First-principles data

C₉H₁₁MnN₉O₂ (space group C2/c); HSE06; electronic permittivity 3.00; refractive index 1.73; birefringence 0.419; reflectance below the gap 0.072; electronic polarisability 29.3 Å³ per formula unit
ScAlCO (space group P63mc), O vacancy; HSE06; transition level above valence band (+2/+1) 0.25 eV; transition level below conduction band (+2/+1) 1.93 eV; transition level above valence band (+1/0) 0.73 eV; transition level below conduction band (+1/0) 1.44 eV
BiIn₃Ag₂ (space group Fmm2); r2SCAN; volume 23.7 Å³ per atom
CrSeS (space group R3m); r2SCAN+rVV10; magnetisation 0.44 T; spin polarisation at Fermi level 63 %
Lu2Cu2Co2As3P (space group C2); SevenNet-l3i5 (machine-learned potential); highest zone-centre vibration of the computed cell 340.8 cm⁻¹
2H-zinc sulphide; r2SCAN; electron effective mass 0.21 electron masses; vs expt.: electron mass = 0.28 m_e (experimental value quoted from Madelung's 1992 compilation)
InAuLa₂Se₅ (space group Cmc2₁); r2SCAN+rVV10 shifted to the HSE06 gap; refractive index at 589 nm (along a) 3.69; refractive index at 589 nm (along b) 3.42; refractive index at 589 nm (along c) 3.54
HfZrO4 (space group P21), F on O's site, site 2a at 0.43 0.14 0.37; r2SCAN with HSE06 band edges; zero phonon line (hole capture at charge 0) 4.94 eV; relaxation energy (hole capture at charge 0) 0.79 eV; mean phonon energy (hole capture at charge 0) 70 meV; lower bound on the Huang Rhys factor (hole capture at charge 0) 11.4; classical barrier to nonradiative capture (hole capture at charge 0) 5.42 eV; emission peak if radiative (hole capture at charge 0) 4.15 eV
gittinsite (ZrCaSi₂O₇); r2SCAN; largest Pockels coefficient 3.30 pm/V; largest n3r 18.3 pm/V; largest n3r over the permittivity along the field 1.34 pm/V
α-germanium; HSE06 with spin-orbit coupling where it matters; electron effective mass 0.12 electron masses; vs expt.: electron mass = 0.081 mₑ (transverse)
SnHf (space group P2₁3); PBEsol; volume 21.9 Å³ per atom; vs expt.: volume = 21.88 Å³/atom (diffraction)
Fm-3m TbN(100) on Pm-3m SrTiO3(100); r2SCAN+rVV10 with HSE06 band edges (remark: 4f levels left out); valence offset (film less substrate) 1.87 eV; conduction offset (film less substrate) -0.740 eV
Mn4CoIr (space group P4/mmm); r2SCAN; density 9.79 g/cm³; energy above competing phases 23 meV/atom; cohesive energy 4.42 eV/atom; states at Fermi level 0.21 per eV per atom
SnRaTeO₆ (space group P312); r2SCAN; volume 16.5 Å³ per atom
V3Co3Ga2 (space group Pn-3m); r2SCAN; plasma frequency 2.87 eV; rms Fermi velocity 2.69 ×10⁵ m/s; resistivity times mean free path 17.6 ×10⁻¹⁶ Ω m²; spin polarisation of current 34 %
CsAs₄F₁₃ (space group I4̄); r2SCAN (remark: signs depend on the cell's orientation); second-harmonic coefficient (d31) 0.58 pm/V; second-harmonic coefficient (d14) 0.32 pm/V
FeCuAsO₆ (space group C2/c); r2SCAN+U; energy above hull 140 meV/atom; density 5.43 g/cm³
rhombohedral Lu6MoO12 (space group R-3); PBEsol (remark: doubtful); electron effective mass 2.46 electron masses
Mg2Ir5AlSi2 (space group P4/mbm); r2SCAN; quadrupole coupling size (Al) 2.57 MHz; highest NQR line (Al) 0.770 MHz; field gradient Vzz (Si) -1.87 ×10²¹ V/m²
CaCu3Fe2Sb2O12 (space group Pn-3), (201) surface; r2SCAN+U+rVV10 (remark: may be polar); surface energy 1.81 J/m²
SrAuIn4 (space group Cmcm); r2SCAN; width of hyperbolic range 0.00 eV; mean interband ε2 from 800 to 2500 nm 57
Sn₂Ti₆C (space group P3̄m1); r2SCAN (remark: the magnetic order is undecided); largest atomic moment 0.28 μB; magnetisation 0.00 T; size of the spin polarisation at Fermi level 0.00 %; lead of parallel spins over the best other order -3.6 meV per magnetic atom
Sr₃P₁₄ (space group P2₁/c), self-localized hole; r2SCAN; trapping energy 0.08 eV; level above valence band 0.58 eV; distortion energy 0.50 eV
I4₁/amd tin(101)/Im3̄m potassium(110) stack; r2SCAN+rVV10; work of separation 0.973 J/m²; shortest distance across 3.47 Å; contact potential 1.77 eV